[r2SCAN] BaMo₂O₉Te in P2₁: optical dielectric constant = 4.34, vibrational part of the static dielectric constant = 16.5, refractive index = 2.08, birefringence δ = 0.132, below-gap reflectance = 0.123, high-frequency polarizability α_∞ = 23.2 Å³ per formula unit; vs lab value: size of the birefringence = 0.97 (β, monoclinic, single crystal, at 499654 nm, size of n_z - n_y (dielectric axes), n_y larger, at 0.6 THz, terahertz time-domain spectroscopy)
[HSE06] BaGaHSn in P3m1: optical dielectric constant = 14.5, refractive index = 3.81, birefringence δ = 0.926, below-gap reflectance = 0.341, high-frequency polarizability α_∞ = 19.0 Å³ per formula unit
[HSE06] MgBe2S3 in Cc: optical dielectric constant = 4.52, refractive index = 2.13, birefringence δ = 0.006, below-gap reflectance = 0.130, high-frequency polarizability α_∞ = 13.0 Å³ per formula unit
[r2SCAN and r2SCAN+rVV10] C₅H₉DyN₂O₈ in C222₁: optical dielectric constant = 2.49, vibrational part of the static dielectric constant = 3.46, refractive index = 1.58, birefringence δ = 0.074, below-gap reflectance = 0.050, high-frequency polarizability α_∞ = 20.1 Å³ per formula unit
[HSE06] SnTe₄Y₂ in C2/m: optical dielectric constant = 10.3, refractive index = 3.20, birefringence δ = 0.309, below-gap reflectance = 0.275, high-frequency polarizability α_∞ = 44.3 Å³ per formula unit
[r2SCAN] H₄PdRb₂ in P4₂/mnm: optical dielectric constant = 2.70, vibrational part of the static dielectric constant = 2.79, refractive index = 1.64, birefringence δ = 0.022, below-gap reflectance = 0.059, high-frequency polarizability α_∞ = 12.7 Å³ per formula unit
[r2SCAN] BH₁₂N₄Na in Cc: optical dielectric constant = 2.34, vibrational part of the static dielectric constant = 2.38, refractive index = 1.53, birefringence δ = 0.018, below-gap reflectance = 0.044, high-frequency polarizability α_∞ = 11.0 Å³ per formula unit
[r2SCAN] Hf₃N₄ in Fd3̄m: optical dielectric constant = 8.00, vibrational part of the static dielectric constant = 43.6, refractive index = 2.83, birefringence δ = 0.000, below-gap reflectance = 0.228, high-frequency polarizability α_∞ = 15.4 Å³ per formula unit
[HSE06] BiGdO₄ in C2/c: optical dielectric constant = 4.86, refractive index = 2.21, birefringence δ = 0.167, below-gap reflectance = 0.141, high-frequency polarizability α_∞ = 10.9 Å³ per formula unit
[r2SCAN and r2SCAN+rVV10] BiSb7Te12 in C2/m: optical dielectric constant = 35.6, vibrational part of the static dielectric constant = 103, refractive index = 5.97, birefringence δ = 1.500, below-gap reflectance = 0.508, high-frequency polarizability α_∞ = 146 Å³ per formula unit
[r2SCAN+U and HSE06] magnesioferrite (Fe₂MgO₄): optical dielectric constant = 4.29, vibrational part of the static dielectric constant = 9.99, refractive index = 2.07, birefringence δ = 0.000, below-gap reflectance = 0.122, high-frequency polarizability α_∞ = 9.48 Å³ per formula unit; vs lab value: refractive index = 2.34 (spinel, at 589 nm)
[r2SCAN] BaGeF6 in R-3m (remark: has imaginary modes): optical dielectric constant = 2.25, refractive index = 1.50, birefringence δ = 0.026, below-gap reflectance = 0.040, high-frequency polarizability α_∞ = 7.76 Å³ per formula unit, highest polar LO phonon frequency = 653 cm^-1
[HSE06] rock-salt RbCl in Fm-3m: optical dielectric constant = 2.25, refractive index = 1.50, birefringence δ = 0.000, below-gap reflectance = 0.040, high-frequency polarizability α_∞ = 4.92 Å³ per formula unit; vs lab value: electronic permittivity = 2.18 (298 K), refractive index = 1.465 (at 10000 nm)
[HSE06, on the structure from r2SCAN+U] V2O3 in C2/c: optical dielectric constant = 5.70
[HSE06] O₁₁Se₂V₂ in C2/c: optical dielectric constant = 3.73, refractive index = 1.93, birefringence δ = 0.254, below-gap reflectance = 0.101, high-frequency polarizability α_∞ = 22.3 Å³ per formula unit
[r2SCAN and r2SCAN+rVV10] defect chalcopyrite Ga₂HgSe₄: optical dielectric constant = 7.60, vibrational part of the static dielectric constant = 4.69, refractive index = 2.76, birefringence δ = 0.063, below-gap reflectance = 0.219, high-frequency polarizability α_∞ = 29.3 Å³ per formula unit
[HSE06] zircon-type GeO₄Th: optical dielectric constant = 3.55, refractive index = 1.88, birefringence δ = 0.076, below-gap reflectance = 0.094, high-frequency polarizability α_∞ = 9.46 Å³ per formula unit; vs lab value: refractive index = 1.954 (at 589 nm, along c, polarizing microscope)
[r2SCAN] S₄SrTb₂ in Pnma: optical dielectric constant = 5.56, vibrational part of the static dielectric constant = 10.9, refractive index = 2.36, birefringence δ = 0.078, below-gap reflectance = 0.164, high-frequency polarizability α_∞ = 25.0 Å³ per formula unit
[r2SCAN and HSE06] Cu2Ge3O8 in C2/m: optical dielectric constant = 3.88, vibrational part of the static dielectric constant = 6.67, refractive index = 1.97, birefringence δ = 0.142, below-gap reflectance = 0.107, high-frequency polarizability α_∞ = 15.7 Å³ per formula unit
[HSE06] C₇H₁₄O₂Cl₂ in P1: optical dielectric constant = 2.42, refractive index = 1.56, birefringence δ = 0.063, below-gap reflectance = 0.047, high-frequency polarizability α_∞ = 17.8 Å³ per formula unit
[HSE06] cubic Br₃CsSn in Pm3̄m: optical dielectric constant = 6.12, refractive index = 2.47, birefringence δ = 0.000, below-gap reflectance = 0.180, high-frequency polarizability α_∞ = 29.0 Å³ per formula unit
[PBEsol+U] InRh5S8 in F-43m: optical dielectric constant = 16.1, vibrational part of the static dielectric constant = 1.00, refractive index = 4.02, birefringence δ = 0.000, below-gap reflectance = 0.362, high-frequency polarizability α_∞ = 49.9 Å³ per formula unit
[r2SCAN and HSE06] AgGeO₆Te in C2/c: optical dielectric constant = 4.91, vibrational part of the static dielectric constant = 5.78, refractive index = 2.22, birefringence δ = 0.228, below-gap reflectance = 0.143, high-frequency polarizability α_∞ = 14.5 Å³ per formula unit
[r2SCAN and PBEsol] GdLiSe₂ in R3̄m: optical dielectric constant = 7.36, vibrational part of the static dielectric constant = 13.5, refractive index = 2.71, birefringence δ = 0.295, below-gap reflectance = 0.213, high-frequency polarizability α_∞ = 15.4 Å³ per formula unit